Calculated properties

At the r2SCAN level, Ca2NiCuAs2 in P-6m2 shows a reflectance (450 nm) of 33 %, a reflectance (550 nm) of 32 %, a reflectance (633 nm) of 32 % and a reflectance (650 nm) of 34 %.

According to HSE06, BaCrO4 in I4_1/amd has a calculated widest gap near the Fermi level of 3.846 eV and a calculated gap between filled and empty levels of 3.846 eV. When BaCrO4 (Pnma) is measured, the band gap is 2.63 eV (powder, UV-visible diffuse reflectance).

According to r2SCAN+U shifted to the HSE06 gap, Mg30CrSnO32 in P4/mmm has a refractive index at 589 nm (across c) of 1.78 and a refractive index at 589 nm (along c) of 1.85.

According to r2SCAN, LaCoZn2 in R3m has an electrons per atom (filled shells, Zn 3d) of 9.9 and a band centre from the Fermi level (filled shells, Zn 3d) of -7.46 eV.

At the HSE06 level, N on Ga's site in ScGa3N4 in Cm (site 2a at 0.5 0 0.49) (remark: further charges may be stable) shows a zero phonon line (electron capture at charge +1) of 1.74 eV, a relaxation energy (electron capture at charge +1) of 1.34 eV, a mean phonon energy (electron capture at charge +1) of 32 meV, a lower bound on the Huang Rhys factor (electron capture at charge +1) of 41.8 and a classical barrier to nonradiative capture (electron capture at charge +1) of 0.03 eV.

At the r2SCAN level, Ra2ZnIrO6 in Fm-3m shows a net moment of 0.00 μB per atom.

According to HSE06, Pb2Sn2Se2TeS in Cm has a lowest optical phonon at the zone centre (negative if imaginary) of 24.76 cm⁻¹.

According to r2SCAN, GdYAgIn in F-43m has a unscreened plasma energy of free electrons of 2.04 eV, a lowest plasmon of 11.72 eV, a sunlight absorbed by an opaque piece of 47 %, a daylight through a 10 nm film of 29 % and a mean interband ε2 from 800 to 2500 nm of 34.